DFT results

LiBaSb [P6₃/mmc, No. 194] by MS2 → cell volume per atom 31.5 A^3/atom; vs expt.: volume 31.22 Å³/atom (293 K, diffraction)
CaFe2O4 [Fd-3m] by r2SCAN+U → crystallographic density Dx 4.20 g/cc; vs expt.: CaFe2O4 (Pnma): density 4.68 g/cm³
RbTlSbF₅ [Cm, No. 8] by DFT-HSE06 → calculated minimum direct band gap 5.08 eV
Co2CrVO8 [Cm] by r2SCAN+U → crystallographic density Dx 4.26 g/cc, energy relative to competing phases 39 meV/atom
scheelite-type SrMoO4 [I41/a] by PET-OMAD-S (machine-learned potential) → elastic constant C44 32.93 GPa, highest zone-center phonon frequency of the computed cell 871.6 1/cm, Poisson's ratio (Voigt–Reuss–Hill average) 0.298, longitudinal sound velocity vl (polycrystalline) 4.853 km s⁻¹, polycrystalline transverse sound velocity 2.603 km s⁻¹, Debye temperature ΘD from the average sound velocity 356.1 K; vs expt.: C44 34.9 GPa (ultrasound velocities), Poisson's ratio 0.3, longitudinal speed of sound 5.106 km/s (298 K, Hill average from single-crystal elastic constants, ultrasonic pulse), transverse speed of sound 2.83 km/s (298 K, Hill average from single-crystal elastic constants, ultrasonic pulse), Debye temperature 373 K (calorimetric, relaxation calorimetry)
ScGaI₆ [R3, No. 146] by r2SCAN+rVV10 → formation energy per atom -0.93 eV per atom
Rb₃Fe₄(PO₄)₄ [P1, No. 1] by DFT-r2SCAN (remark: the magnetic order is undecided) → magnetic moment per atom 0.01 μB/atom
Fe₂RhPt [I4/mmm, No. 139] by DFT-r2SCAN → RMS Fermi velocity vF,rms 4.37 10⁵ m/s